double perovskite CrSr<sub>2</sub>SbO<sub>6</sub> (I4/m) by HSE06 -> largest sphere-integrated Cr moment magnitude 2.45 μB; vs experiment: CrSr2SbO6 (P-1): ordered moment = 2.368 μB (for Cr, 2 K, neutron powder diffraction)
LiNiPt2O6 (C2/m) by HSE06 -> largest sphere-integrated Ni moment magnitude 0.98 μB
Fe<sub>2</sub>MgBiO<sub>6</sub> (R3) by HSE06 -> largest sphere-integrated Fe moment magnitude 3.96 μB, largest sphere-integrated O moment magnitude 0.15 μB, largest sphere-integrated Bi moment magnitude 0.11 μB
Sc<sub>6</sub>TeSe<sub>3</sub> (P2<sub>1</sub>/m) by HSE06 -> largest sphere-integrated Sc moment magnitude 0.23 μB
Sr4Ti4O11 (Pmm2) by HSE06 -> largest sphere-integrated Ti moment magnitude 0.26 μB
CrPb<sub>2</sub>F<sub>6</sub> (P-1) by HSE06 -> largest sphere-integrated Cr moment magnitude 3.10 μB
Mn<sub>2</sub>BaCs<sub>3</sub>F<sub>9</sub> (P-3m1) by HSE06 -> largest sphere-integrated Mn moment magnitude 4.26 μB
MnCr<sub>3</sub>P<sub>4</sub>O<sub>16</sub> (Pm) by HSE06 -> largest sphere-integrated Mn moment magnitude 3.27 μB, largest sphere-integrated Cr moment magnitude 2.42 μB
Ba3Fe2HfO8 (P-3m1) by HSE06 -> largest sphere-integrated Fe moment magnitude 3.67 μB, largest sphere-integrated O moment magnitude 0.26 μB
Cs3RbV2Br9 (C2/m) by HSE06 -> largest sphere-integrated V moment magnitude 2.49 μB
FeRb<sub>3</sub>F<sub>6</sub> (Fm-3m) by HSE06 -> largest sphere-integrated Fe moment magnitude 4.12 μB
CuSeO<sub>4</sub> (copper(II) selenate) (P-1) by HSE06 -> largest sphere-integrated Cu moment magnitude 0.77 μB; vs experiment: CuSeO4 (Pnma): ordered moment = 0.9 μB (for Cu, 7.2 K)